orthorhombic Ca3OsN3 in Cmcm | r2SCAN | energy above the ground-state hull: 0.0 meV atom⁻¹ | crystal binding energy relative to isolated atoms: 4.98 eV per atom | electronic density of states at the Fermi level N(EF): 0.24 per eV per atom | unenhanced Sommerfeld coefficient γ: 3.99 mJ/(mol K²) | D_calc: 5.35 g/cm³ | SOC-corrected formation energy: -0.877 eV per atom
amorphous Sb16Te84 | r²SCAN+rVV10 (remark: a learned potential made the glass) | vibrational contribution to the entropy at room temperature: 6.24 k_B per atom | zero point energy EZP: 15.9 meV atom⁻¹
amorphous Co61Ti18Zr11Hf10 | r2SCAN (remark: a learned potential made the glass) | vibrational contribution to the entropy at room temperature: 3.99 k_B per atom | zero point energy EZP: 31.7 meV atom⁻¹
CaLa6Mg5 in Cmmm | r2SCAN | energy above the ground-state hull: 26 meV atom⁻¹ | crystal binding energy relative to isolated atoms: 2.93 eV per atom | electronic density of states at the Fermi level N(EF): 1.02 per eV per atom | unenhanced Sommerfeld coefficient γ: 28.8 mJ/(mol K²) | D_calc: 4.21 g/cm³
cubic Sc3Al5O12 in Ia-3d | r2SCAN | CV,m at 50 K: 20 J/(mol K) | CV,m at 100 K: 96 J/(mol K) | CV,m at 200 K: 248 J/(mol K) | CV,m at 298 K: 340 J/(mol K) | CV,m at 600 K: 446 J/(mol K) | CV,m at 1000 K: 478 J/(mol K)
rhombohedral La2(C3H2O6)3·6H2O in R32 | r²SCAN+rVV10 | vibrational contribution to the entropy at 50 K: 74 J/(mol K) | vibrational contribution to the entropy at 100 K: 212 J/(mol K) | vibrational contribution to the entropy at 200 K: 477 J/(mol K) | vibrational contribution to the entropy at 298 K: 700 J/(mol K) | vibrational contribution to the entropy at 600 K: 1251 J/(mol K) | vibrational contribution to the entropy at 1000 K: 1770 J/(mol K)
trigonal MgTi2CN2 in P-3m1, double counting: fixed, bands: pbesol, kelvin: 600 | PBEsol+DMFT at 600 K with a fixed double counting | magnetic-ion character at the poorer band edge in DMFT, set to 0 if gapless or if a wide band determines the gap: 0.00 % | electronic heat capacity coefficient by DMFT: 1.2 mJ/(mol K²)
trigonal AgCrPuO6 in P-31c | r2SCAN | energy above the ground-state hull: 180 meV atom⁻¹ | crystal binding energy relative to isolated atoms: 4.82 eV per atom | electronic density of states at the Fermi level N(EF): 0.36 per eV per atom | unenhanced Sommerfeld coefficient γ: 7.65 mJ/(mol K²) | D_calc: 7.38 g/cm³ | SOC-corrected formation energy: -1.928 eV per atom
tetragonal MgTaCo4Ga2 in P4/mmm, +0.75% uniaxial strain along [110] | PBEsol+DMFT | Sommerfeld coefficient: 33.744 mJ/(mol K²)
tetragonal WMoSn in I4/mmm, at 4.5 GPa | PBEsol+DMFT | Sommerfeld coefficient: 2.016 mJ/(mol K²)
tetragonal Mn7Pd9 in I4/mmm | r2SCAN | gravimetric heat capacity (T = 300 K): 0.292 kJ/(kg K) | Cel: 3 J/(mol K)
cubic LuGa3 in Pm-3m | r²SCAN with the coupling to phonons | linear specific heat coefficient at the r2SCAN level: 6.48 mJ/(mol K²) [expt.: Sommerfeld coefficient = 8.52 mJ/(mol K²) (below 8 K, from the heat capacity, on a single crystal)]